SnHfSr2O6 in No. 12, P = 10 GPa by DD-RSH-CAM => calculated band gap 7.76 eV
ferroelectric strontium bismuth tantalum oxide by HSE06 hybrid DFT => calculated band gap 3.78 eV; vs experimental value: band gap = 3.94 eV (photoconductivity)
OsBaO3 in No. 221 by HSE06 hybrid DFT => calculated band gap 0.00 eV; vs experimental value: band gap = 0 eV (a metal, no gap)
CdTe (cadmium(II) telluride) in No. 156 by GW (G0W0 from PBE) => calculated band gap 1.46 eV; vs experimental value: CdTe (cubic, F-43m): band gap = 1.44 eV (direct)